{"compound": "Hf₂Co₃Zn₂", "space_group": "C2/m, monoclinic", "method": "r2SCAN", "heat of formation [eV per atom]": -0.24}
{"compound": "Ca₂InF₇", "space_group": "P2₁/c, monoclinic", "method": "r²SCAN shifted to the HSE06 gap", "long-wavelength limit of the optical refractive index n∞": 1.51, "electronic contribution to the dielectric constant": 2.29, "RI at 589 nm": 1.52, "birefringence in the long-wavelength limit": 0.005, "Δn at 589 nm": 0.005, "Abbe value": 92}
{"compound": "SrI2", "space_group": "Pbca", "system": "(021) surface", "method": "r2SCAN", "surface energy per unit area [J/m^2]": 0.20}
{"compound": "Fe₂RuZn₃", "space_group": "P4/mmm, tetragonal", "system": "cell parameters taken from Fe₂RuAl₃", "method": "HSE06", "remark": "doubtful: it relaxed to a cell whose proportions differ from the given one's by over 8%", "total magnetic moment per atom [μB/atom]": 1.06}
{"compound": "4H-BaMnO₃", "space_group": "P6₃/mmc, hexagonal", "method": "r²SCAN+U", "vibrational free energy F_vib at T = 50 K [meV/atom]": 62, "vibrational free energy F_vib at T = 100 K [meV/atom]": 61, "vibrational free energy F_vib at T = 200 K [meV/atom]": 51, "vibrational free energy F_vib at T = 298 K [meV/atom]": 34, "vibrational free energy F_vib at T = 600 K [meV/atom]": -56, "vibrational free energy F_vib at T = 1000 K [meV/atom]": -231}
{"compound": "MgY on Si(111)", "method": "r²SCAN with HSE06 band edges", "remark": "this method failed its lab check", "p-type SBH [eV]": 0.83}
{"compound": "Gd₃SiO₅N", "space_group": "Cmc2₁, orthorhombic", "method": "an estimate of Ce³⁺'s light (PBEsol ΔSCF and a learned potential's force constants)", "estimated Ce³⁺ Stokes shift [eV]": 0.39, "estimated bandwidth of each component of the Ce³⁺ emission doublet at room temperature [meV]": 258}
{"compound": "CsLuMnS3", "space_group": "Cmcm", "method": "r²SCAN+rVV10", "energy above the convex hull [meV/atom]": 3, "cohesive energy Ec [eV per atom]": 4.82, "density ρ [g cm⁻³]": 4.84}
{"compound": "ordered ZrIn₀.₈Al₀.₂", "space_group": "P4/mmm, tetragonal", "method": "r2SCAN", "remark": "metallic, and in good metals electrons carry most of the heat", "B/G": 1.79, "P-wave velocity VP [km/s]": 4.93, "transverse wave speed cT [km/s]": 2.79, "average sound velocity [km/s]": 3.10, "characteristic Debye temperature Θ [K]": 333, "glass limit of κ_lat [W m-1 K-1]": 0.76}
{"compound": "KNaTe", "space_group": "Pnma, orthorhombic", "system": "I atom occupying a Te lattice site (ITe)", "method": "r²SCAN+rVV10 with HSE06 band edges", "remark": "further charges may be stable", "donor level (0/1+) above Ev [eV]": 2.84, "donor level (0/1+) below Ec [eV]": 0.06}
{"compound": "KRaGdWO₆", "space_group": "F4̄3m, cubic", "method": "r2SCAN", "valence-band effective DOS at room temperature [cm⁻³]": 7.8e+20, "energy separation to the next valence band of the same spin [eV]": 0.00, "depth of the opposite-spin valence-band top below the VBM [eV]": 0.01}
{"compound": "LaPdGaN", "space_group": "P4/nmm, tetragonal", "method": "r2SCAN", "calculated Eg [eV]": 0.00}